First-principles data

Crystal, Space group, System, Method, Volume [Å³/atom], measured
tetragonal LaIn6, P4/nbm, +3% uniaxial strain along [100], GGA-PBEsol, 26.9, -
rhombohedral ordered Mg0.5Zn0.5SnO3, R3, -, r²SCAN, 11.2, -
C15 ZrW2, -, -, EAM (force field), 18.5, volume 18.40 Å³/atom (diffraction)
hexagonal LiBaSb, P6_3/mmc, -, GGA-PBE, 32.1, "volume 31.22 Å³/atom (293 K, diffraction)"